cubic CdSe(110) on a chalcopyrite AgAlTe2(110) substrate, coincidence cell 3 | r2SCAN+rVV10 with HSE06 band edges (remark: this method missed its lab check) | valence band offset E_v(film) − E_v(substrate) -0.69 eV | conduction band offset E_c(film) − E_c(substrate) -1.26 eV
SrCa4Te5 (I4/mmm) | r2SCAN+rVV10 and r2SCAN | hole–LO-phonon Fröhlich coupling α_h 1.33 | h⁺ polaron binding energy 35 meV | effective mass of the hole polaron 0.67 m_0 | effective longitudinal optical phonon frequency 26 meV
FeB-type YNi (Pnma) | r²SCAN | CIELAB lightness L* 81 | a* 0.00 | CIELAB b* 1 | C* value in CIELAB color space 1
InTaO4 (C2/m) | r²SCAN | B_0 176 GPa; vs experiment: InTaO4 (P2/c): bulk modulus 179 GPa (powder, X-ray diffraction under pressure)